Calculated properties

Y3RhPt2Zn2In (Amm2) | r2SCAN | field gradient Vzz (In): -3.01 ×10²¹ V/m² | field gradient's asymmetry (In): 0.32 | quadrupole coupling size (In): 56.1 MHz | highest NQR line (In): 9.28 MHz
BaFe2Se4 (I4/m) | r2SCAN | bulk modulus: 27 GPa
CaFCl (R-3m) | SevenNet-0+D3(BJ) (machine-learned potential) | volume: 20.6 Å³/atom; vs measured: CaFCl (P4/nmm): volume = 17.23 Å³/atom (diffraction)
TiTeSe (P-3m1) | r2SCAN+rVV10 | density of states within about 0.4 eV of the Fermi level: 0.422 states/eV per atom
AgSnO(AsO4) (C2/c), substitutional Sr on the Ag site, reservoirs: phases into which the host would decompose | r2SCAN with HSE06 band edges | formation energy with Fermi level at valence band top (charge +1): -0.61 eV | formation energy with Fermi level at valence band top (charge 0): 1.64 eV
CaZnGa2 (Cmcm) | r2SCAN | unscreened plasma energy of free electrons: 4.53 eV | least unscreened plasma energy over polarisations: 4.37 eV | lowest plasmon: 13.26 eV | plasmonic quality −ε1/ε2 at 633 nm: 0.11 | sunlight absorbed by an opaque piece: 38 % | daylight through a 10 nm film: 17 %
CaY2Te3 (P-3m1) | r2SCAN+rVV10 | shear modulus: 25 GPa | Young's modulus: 65 GPa
Hf6C3ON2 (C2/m) | r2SCAN | permittivity at 633 nm (ε1): -7.5 | permittivity at 633 nm (ε2): 6.5
Li2VO(SO4)2 (I4cm) | r2SCAN+U and HSE06 | strongest infrared line: 961 cm-1 | strongest infrared line's intensity: 3497 km/mol | total infrared intensity: 9423 km/mol | highest polar longitudinal frequency: 1346 cm-1
KMgSbTe3 (P2_1/m) | r2SCAN+rVV10 | energy above hull: 11 meV/atom | cohesive energy: 2.91 eV/atom | density: 4.42 g/cm³ | formation energy with spin-orbit coupling: -0.730 eV/atom
MgMn3Te4 (P-4m2) | HSE06 | electronic permittivity: 5.78 | refractive index: 2.40 | birefringence: 0.016 | reflectance below the gap: 0.170 | electronic polarisability: 37.0 Å³ per formula unit
La3FeO6 (Cmc2_1) | MS2 (remark: doubtful: the moment doesn't fit the electron count, so bands are partly filled on this k-mesh) | largest spin moment on one atom: 1.872 μB
β-Ta (P-42_1m) | r2SCAN | compliances at 0 K (S11 + S12): 3.33 1/TPa | compliances at 0 K (S13): -1.61 1/TPa | compliances at 0 K (S33): 4.71 1/TPa
PtTa2S3Se3 (P3m1) | r2SCAN (remark: doubtful: it includes the strain energy of another functional's geometry) | energy of formation: -0.82 eV/atom
Al8Ta6O27F (P1) | r2SCAN | mean electron mass: 10.00 m_e
baddeleyite-type NbON (P2_1/c), substitutional Si on the N site | r2SCAN with HSE06 band edges (remark: further charges may be stable) | transition level above valence band (+3/+2): 2.39 eV
Al2O3-ZrO2-SiO2-TiO2 glass (molar ratio 26.6:32.9:31.6:8.9) | r2SCAN+rVV10 (remark: a learned potential made the glass) | density: 3.581 g/cm³ | Young's modulus: 110.802 GPa | mean coordination of the cations: 4.893 | mean bond length: 1.884 Å | formation energy: -3.243 eV/atom
Ni2AsTe2 (P6_3/mmc), (0001) slab | RPBE | adsorption energy of COOH by RPBE: 1.05 eV | adsorption energy of HCOO by RPBE: 0.53 eV
Zn2GaCr3Se8 (R-3m), 300 K | r2SCAN | lattice thermal conductivity: 7.7 W/(m K) | isotopically pure lattice thermal conductivity: 7.9 W/(m K) | lattice thermal conductivity in 100 nm grains: 3.7 W/(m K) | lattice thermal diffusivity: 4.2 mm²/s | isochoric heat capacity: 1.84 MJ/(m³ K) | heat capacity weighted anharmonic linewidth percent of frequency: 1.1
SrZn (Cmcm) | r2SCAN | field gradient Vzz (Sr): -2.15 ×10²¹ V/m² | field gradient's asymmetry (Sr): 0.85 | quadrupole coupling size (Sr): 15.9 MHz | highest NQR line (Sr): 2.49 MHz | field gradient Vzz (Zn): -4.41 ×10²¹ V/m² | field gradient's asymmetry (Zn): 0.39
Sr4SCl6 (P4_2/nmc) | r2SCAN+rVV10 | electron density of states mass: 0.43 m_e | effective density of conduction states at 300 K: 7.1e+18 per cm³ | distance to the next conduction band: 0.59 eV | hole mass: 36 m_e | hole density of states mass: 22 m_e | effective density of valence states at 300 K: 2.6e+21 per cm³
BaRu2Ge2 (Fddd) | r2SCAN+SOC (remark: The undoped crystal's own electrons and holes change the coefficient by 10 μV/K or more up to 10²¹ per cm³ at 300 K, up to 10²¹ at 600 K and up to 10²¹ at 900 K, and the second set's often at heavier doping and lower temperature too. Those values hang on the overlap, and on giving electrons and holes the same relaxation time. HSE06 gives these bands no gap) | undoped Seebeck coefficient (a, 300 K): -11 μV/K | undoped Seebeck coefficient (a, 600 K): -42 μV/K | undoped Seebeck coefficient (a, 900 K): -67 μV/K | undoped Seebeck coefficient (b, 300 K): 49 μV/K | undoped Seebeck coefficient (b, 600 K): 56 μV/K | undoped Seebeck coefficient (b, 900 K): 55 μV/K
CdSnAsP (I2_12_12_1), H interstitial defect | a hydrogen-like model (on r2SCAN+rVV10's band mass) (remark: a hydrogen-like estimate) | defect's donor level by HSE06, below the conduction-band bottom: 0.00 eV | defect's deepest level by HSE06, from the nearer band edge: 0.00 eV
ordered BaIn1.5Ga0.5O4 (R-3m) | MACE-MPA-0 (machine-learned potential) | shear modulus (Hill average): 25.80 GPa | Young's modulus (Hill average): 71.23 GPa | highest zone-centre vibration of the computed cell: 561.7 cm⁻¹ | Poisson's ratio (Hill average): 0.380 | longitudinal speed of sound in a polycrystal: 4.721 km/s | transverse speed of sound in a polycrystal: 2.075 km/s